r²SCAN predicts that cubic Ni$_{6}$Sc$_{2}$B [Fm$\bar{3}$m, no. 225] has an E$_{hull}$ of 0.0 meV per atom, a cohesive energy (E$_{coh}$) of 5.17 eV atom⁻¹, a Fermi-level density of states of 0.53 per eV per atom, a Sommerfeld constant without mass enhancement of 11.25 mJ/(mol K²) and a mass density of 7.10 g/cm3.

r²SCAN gives monoclinic ZnNi$_{2}$Sr$_{2}$ [C2/c, no. 15] an E$_{hull}$ of 83 meV per atom, a cohesive energy (E$_{coh}$) of 2.93 eV atom⁻¹, a Fermi-level density of states of 0.49 per eV per atom, a Sommerfeld constant without mass enhancement of 5.75 mJ/(mol K²) and a mass density of 5.29 g/cm3.

r²SCAN predicts that orthorhombic Ga$_{3}$MnCa$_{2}$ [Cmcm, no. 63] has an E$_{hull}$ of 37 meV per atom, a cohesive energy (E$_{coh}$) of 3.10 eV atom⁻¹, a Fermi-level density of states of 0.30 per eV per atom, a Sommerfeld constant without mass enhancement of 4.26 mJ/(mol K²) and a mass density of 4.73 g/cm3.

r²SCAN gives Ag3Sb [Pmm2] an E$_{hull}$ of 115 meV per atom, a cohesive energy (E$_{coh}$) of 2.67 eV atom⁻¹, a Fermi-level density of states of 0.28 per eV per atom, a Sommerfeld constant without mass enhancement of 2.60 mJ/(mol K²), a mass density of 9.38 g/cm3 and a formation enthalpy with spin-orbit coupling of 0.117 eV atom⁻¹. In the lab, it shows a density of 9.74 g/cm³ (dyscrasite) and a formation enthalpy of 0.002179 eV/atom (298.15 K, solid-state galvanic cell).

r²SCAN predicts that tetragonal Rh$_{2}$RuV [P4/mmm, no. 123] has an E$_{hull}$ of 33 meV per atom, a cohesive energy (E$_{coh}$) of 5.78 eV atom⁻¹, a Fermi-level density of states of 0.80 per eV per atom, a Sommerfeld constant without mass enhancement of 7.52 mJ/(mol K²) and a mass density of 11.07 g/cm3.

r²SCAN predicts that tetragonal Pt$_{5}$ScSi [P4/mmm, no. 123] has an E$_{hull}$ of 0.0 meV per atom, a cohesive energy (E$_{coh}$) of 6.32 eV atom⁻¹, a Fermi-level density of states of 0.31 per eV per atom, a Sommerfeld constant without mass enhancement of 5.11 mJ/(mol K²), a mass density of 15.89 g/cm3 and a formation enthalpy with spin-orbit coupling of -0.976 eV atom⁻¹.

PBEsol+DMFT gives rhombohedral RuKO$_{3}$ [R$\bar{3}$m, no. 166] a Sommerfeld coefficient γ of 8.080 mJ/(mol K²).

PBEsol+DMFT gives tetragonal Ru$_{4}$Fe$_{4}$Ir [I4/mmm, no. 139] a Sommerfeld coefficient γ of 57.915 mJ/(mol K²).

r2SCAN+rVV10 gives monoclinic Ti$_{2}$ZrTe$_{4}$ [C2/m, no. 12] an E$_{hull}$ of 21 meV per atom, a cohesive energy (E$_{coh}$) of 4.61 eV atom⁻¹, a Fermi-level density of states of 0.45 per eV per atom, a Sommerfeld constant without mass enhancement of 7.42 mJ/(mol K²), a mass density of 6.43 g/cm3 and a formation enthalpy with spin-orbit coupling of -0.916 eV atom⁻¹.

PBEsol+DMFT gives trigonal In$_{3}$Cu$_{4}$Pd [P3m1, no. 156] a Sommerfeld coefficient γ of 7.208 mJ/(mol K²).

r2SCAN, harmonic predicts that tetragonal SnIn$_{2}$O$_{5}$ [I4$_{1}$/amd, no. 141] has an upper-to-lower edge frequency ratio of the lowest phonon band gap (r2SCAN, 1 if no gap) of 1.23, a zero-point energy (ZPE) calculated with r2SCAN of 61.1 meV per atom and a r2SCAN phonon entropy S$_{ph}$(298 K) of 187.2 J/(mol K).

PBEsol+DMFT predicts that triclinic CrCa$_{2}$As$_{3}$ [P$\bar{1}$, no. 2] has a Sommerfeld coefficient γ of 8.748 mJ/(mol K²).

PBEsol+DMFT gives orthorhombic Ag$_{3}$MoS$_{4}$ [Fmm2, no. 42] a Sommerfeld coefficient γ of 14.592 mJ/(mol K²).

r²SCAN gives hexagonal Ca$_{2}$Ba$_{7}$ [P$\bar{6}$2m, no. 189] a cohesive energy (E$_{coh}$) of 2.02 eV atom⁻¹, a Fermi-level density of states of 0.91 per eV per atom, a Sommerfeld constant without mass enhancement of 19.26 mJ/(mol K²) and a mass density of 3.13 g/cm3.

r2SCAN+rVV10 gives tetragonal Bi$_{2}$PdLa [P4/nmm, no. 129] an E$_{hull}$ of 4 meV per atom, a cohesive energy (E$_{coh}$) of 4.26 eV atom⁻¹, a Fermi-level density of states of 0.67 per eV per atom, a Sommerfeld constant without mass enhancement of 6.36 mJ/(mol K²), a mass density of 10.17 g/cm3 and a formation enthalpy with spin-orbit coupling of -0.809 eV atom⁻¹.

r²SCAN predicts that NdBO3 [P-1] has an entropy of lattice vibrations at 50 K of 6.0 J/(mol K), an entropy of lattice vibrations at 100 K of 23.0 J/(mol K), an entropy of lattice vibrations at 200 K of 58.5 J/(mol K), an entropy of lattice vibrations at 298 K of 88.5 J/(mol K), an entropy of lattice vibrations at 600 K of 155.0 J/(mol K) and an entropy of lattice vibrations at 1000 K of 212.5 J/(mol K).

r²SCAN predicts that orthorhombic Nb$_{2}$Ta [Cmmm, no. 65] has an E$_{hull}$ of 5 meV per atom, a cohesive energy (E$_{coh}$) of 6.94 eV atom⁻¹, a Fermi-level density of states of 1.34 per eV per atom, a Sommerfeld constant without mass enhancement of 9.51 mJ/(mol K²), a mass density of 11.26 g/cm3 and a formation enthalpy with spin-orbit coupling of 0.001 eV atom⁻¹.

r²SCAN gives orthorhombic Zn$_{2}$HgO$_{3}$ [Fdd2, no. 43] an entropy of lattice vibrations at 50 K of 27.6 J/(mol K), an entropy of lattice vibrations at 100 K of 62.4 J/(mol K), an entropy of lattice vibrations at 200 K of 121.2 J/(mol K), an entropy of lattice vibrations at 298 K of 166.8 J/(mol K), an entropy of lattice vibrations at 600 K of 261.6 J/(mol K) and an entropy of lattice vibrations at 1000 K of 336.0 J/(mol K).

r2SCAN+rVV10 gives tetragonal Bi$_{2}$Ba$_{4}$N [I4/mmm, no. 139] an E$_{hull}$ of 86 meV per atom, a cohesive energy (E$_{coh}$) of 3.71 eV atom⁻¹, a Fermi-level density of states of 0.45 per eV per atom, a Sommerfeld constant without mass enhancement of 7.42 mJ/(mol K²), a mass density of 6.24 g/cm3 and a formation enthalpy with spin-orbit coupling of -1.028 eV atom⁻¹.

r²SCAN predicts that tetragonal Pt$_{16}$La$_{7}$ [I$\bar{4}$2m, no. 121] has an E$_{hull}$ of 0.0 meV per atom, a cohesive energy (E$_{coh}$) of 6.30 eV atom⁻¹, a Fermi-level density of states of 0.62 per eV per atom, a Sommerfeld constant without mass enhancement of 33.8 mJ/(mol K²), a mass density of 14.31 g/cm3 and a formation enthalpy with spin-orbit coupling of -1.118 eV atom⁻¹.

r²SCAN gives monoclinic Zn$_{3}$MgS$_{4}$ [Pm, no. 6] an entropy of lattice vibrations at 50 K of 21.6 J/(mol K), an entropy of lattice vibrations at 100 K of 69.6 J/(mol K), an entropy of lattice vibrations at 200 K of 160.0 J/(mol K), an entropy of lattice vibrations at 298 K of 227.2 J/(mol K), an entropy of lattice vibrations at 600 K of 358.4 J/(mol K) and an entropy of lattice vibrations at 1000 K of 458.4 J/(mol K).

r2SCAN+rVV10 predicts that Sr2AuTe [Cmcm] has an E$_{hull}$ of 91 meV per atom, a cohesive energy (E$_{coh}$) of 3.87 eV atom⁻¹, a Fermi-level density of states of 0.43 per eV per atom, a Sommerfeld constant without mass enhancement of 4.08 mJ/(mol K²), a mass density of 6.22 g/cm3 and a formation enthalpy with spin-orbit coupling of -1.315 eV atom⁻¹.

r²SCAN gives tetragonal Ag$_{4}$ScY [P4/mmm, no. 123] an E$_{hull}$ of 10 meV per atom, a cohesive energy (E$_{coh}$) of 3.56 eV atom⁻¹, a Fermi-level density of states of 0.39 per eV per atom, a Sommerfeld constant without mass enhancement of 5.52 mJ/(mol K²) and a mass density of 7.87 g/cm3.

r²SCAN gives rhombohedral InZnP [R$\bar{3}$m, no. 166] an E$_{hull}$ of 105 meV per atom, a cohesive energy (E$_{coh}$) of 2.57 eV atom⁻¹, a Fermi-level density of states of 0.19 per eV per atom, a Sommerfeld constant without mass enhancement of 1.32 mJ/(mol K²) and a mass density of 5.58 g/cm3.

r²SCAN predicts that Ru2MnGe [Fm-3m] has an entropy of lattice vibrations at 50 K of 5.6 J/(mol K), an entropy of lattice vibrations at 100 K of 30.0 J/(mol K), an entropy of lattice vibrations at 200 K of 79.6 J/(mol K), an entropy of lattice vibrations at 298 K of 115.2 J/(mol K), an entropy of lattice vibrations at 600 K of 182.0 J/(mol K) and an entropy of lattice vibrations at 1000 K of 232.4 J/(mol K).

r²SCAN gives tetragonal Ga$_{7}$AgEu$_{2}$ [P$\bar{4}$m2, no. 115] an E$_{hull}$ of 0.0 meV per atom, a cohesive energy (E$_{coh}$) of 3.20 eV atom⁻¹, a Fermi-level density of states of 0.33 per eV per atom, a Sommerfeld constant without mass enhancement of 7.8 mJ/(mol K²) and a mass density of 7.41 g/cm3.

r2SCAN+rVV10 gives Y6Sn2BiTe3 [C2/m] an E$_{hull}$ of 3 meV per atom, a cohesive energy (E$_{coh}$) of 4.92 eV atom⁻¹, a Fermi-level density of states of 0.20 per eV per atom, a Sommerfeld constant without mass enhancement of 5.6 mJ/(mol K²), a mass density of 6.30 g/cm3 and a formation enthalpy with spin-orbit coupling of -1.328 eV atom⁻¹.

r2SCAN+DMFT at 600 K with a fixed double counting predicts that monoclinic Ta$_{5}$TiC$_{3}$ [C2/m, no. 12] has a magnetic-ion character at the poorer band edge in DMFT, set to 0 if gapless or if a wide band determines the gap of 0.00 % and an electronic heat capacity coefficient by DMFT of 8.55 mJ/(mol K²).

PET-MAD, harmonic, at constant volume, on a structure that the potential relaxed and DFT didn't gives W2RuC [P63/mmc] a harmonic vibrational heat capacity at T = 298 K using a machine-learning force field (MLFF) of 84.4 J/(mol K).

r²SCAN predicts that Mg2Ru2As [P4/mbm] has an E$_{hull}$ of 124 meV per atom, a cohesive energy (E$_{coh}$) of 4.07 eV atom⁻¹, a Fermi-level density of states of 0.28 per eV per atom, a Sommerfeld constant without mass enhancement of 3.35 mJ/(mol K²) and a mass density of 6.53 g/cm3.

r²SCAN gives orthorhombic AlCaSr [Cmcm, no. 63] an E$_{hull}$ of 39 meV per atom, a cohesive energy (E$_{coh}$) of 2.64 eV atom⁻¹, a Fermi-level density of states of 0.69 per eV per atom, a Sommerfeld constant without mass enhancement of 4.89 mJ/(mol K²) and a mass density of 2.24 g/cm3.

PBEsol+DMFT predicts that tetragonal Ag$_{6}$Rh$_{2}$Sc$_{7}$Mg [I4mm, no. 107] has a Sommerfeld coefficient γ of 27.74 mJ/(mol K²).